NaRuF6 in R-3 | DFT (r2SCAN) | maximum magnetic moment on an individual atom 1.63 μ_B | μ_0M_s 0.00 T | energy of the lowest non-ferromagnetic order relative to the ferromagnetic state -1 meV per magnetic atom
tetragonal lanthanum dicarbide, (001) biaxial strain, ε = +2.4% | WC | calculated E_gap 0.00 eV; vs lab value: unstrained LaC2 (I4/mmm): band gap 0 eV (a metal, no gap)
cubic Cs2LiTlF6 in Fm-3m | DFT (r2SCAN) | density 5.83 g/cm3 | cohesive energy 3.71 eV per atom
tetragonal Sr3Nb4O12 in P4/mmm | DFT (r2SCAN) | density 5.36 g/cm3 | energy above the convex hull of competing phases 15 meV atom⁻¹ | cohesive energy 6.54 eV per atom | total DOS at the Fermi energy 0.19 per eV per atom
rhombohedral RhAgH2 in R-3m | DFT (r2SCAN) | lowest principal value of ρe-ph at room temperature from the r2SCAN functional 7.62 μΩ-cm
rhombohedral LiHoS2 in R-3m, temperature: 300, carriers: holes, doping: 19 | derived from our DFT code (HSE06) and from r2SCAN's bands with HSE06's correction to the gap (with spin-orbit coupling) (remark: 4f levels left out) | calculated band gap with SOC 2.71 eV
tetragonal GeSi3 in P-4m2, +3% shear deformation between [110] and [001] | GFN1-xTB (tight binding) (remark: doubtful: the gap is so narrow that the bands may be crossed or inverted) | calculated Eg^dir 0.343 eV
Li2NiO3 in C2/m | DFT (r2SCAN) | net magnetization 0.00 μ_B/atom
Cs4Au7Sn2 in R-3m | isotropic Eliashberg theory in r2SCAN | Tc (isotropic Migdal–Eliashberg) 0.3 K
Al3P2Sb in I-4m2, on the lattice of Ga3P2Sb | PW91+SOC | direction-averaged hole mass mh (harmonic mean) 0.271 m_e
BaIn4Te in Cmcm | r2SCAN+rVV10 | volume per atom 31.5 Å³/atom
hexagonal titanium (Ti) in P6/mmm | DFT (PBE) | average DOS within approximately ±0.2 eV of the Fermi level 0.969 states/eV per atom | mean Fermi speed 2.347 10⁵ m/s
rhombohedral Ni3MnFe2O8 in R-3m, element: Ni | PBEsol+U+V (U and V by linear response) | highest PBEsol+U+V on-site magnetic moment 3.62 μ_B
rhombohedral Ba(BH4)Br in R3m | DFT (r2SCAN) | volume per atom 15.9 Å³/atom
Rb2Cu2ZrS4 in C2/m | hybrid DFT (HSE06) | calculated E_gap 0.91 eV
Cu3Au-type HfIr3 | DFT (PBEsol) | bulk resistivity at room temperature 11.0 μΩ-cm
L12 LaTl3 | DFT (PBEsol) | average DOS within approximately ±0.2 eV of the Fermi level 0.534 states/eV per atom | G_VRH 24.52 GPa | VRH Young's modulus 63.96 GPa | elastic stiffness coefficient c11 80.18 GPa | elastic stiffness coefficient c12 41.55 GPa | elastic stiffness coefficient c44 28.76 GPa
BaTc4Si2 in Cmmm, (010) surface | DFT (PBE) | surface energy γ 0.81 J/m^2
monoclinic RhSbAs in P21/c | DFT (r2SCAN) | static dielectric constant ε0 34.8
trigonal AsTeCl in P3m1 | r2SCAN+rVV10 | net magnetization 0.00 μ_B/atom
lithium-doped CuI with a dopant concentration of 10^15.5 cm⁻³, grown at 210 °C with anion share 0.8 and a hydrogen partial pressure of 10^0 bar | VASP (PBEsol with hybrid band edges) (remark: hydrogen from H2 or its compound with the anion, whichever gives it the lower chemical potential) | decimal logarithm of the hole number density per cubic centimetre 18.75 | acceptor ionization energy EA 0.150 eV | log10 of the solubility limit in cm⁻³ 21.19 | chemical-potential supersaturation -0.545 eV
zinc blende cadmium sulfide, pressurized to 2 GPa | GW (G0W0 from PBE) | calculated Eg^dir 2.011 eV; vs lab value: CdS (sphalerite, F-43m) at ambient pressure: band gap 2.42 eV (298 K)
Pb2TiMnO6 in P4/mmm | PBE+rVV10L | calculated E_gap 0.00 eV
eitelite Na2Mg(CO3)2 | DFT (r2SCAN) | density 2.77 g/cm3 | cohesive energy 5.32 eV per atom; vs lab value: density 2.74 g/cm³ (eitelite, X-ray density)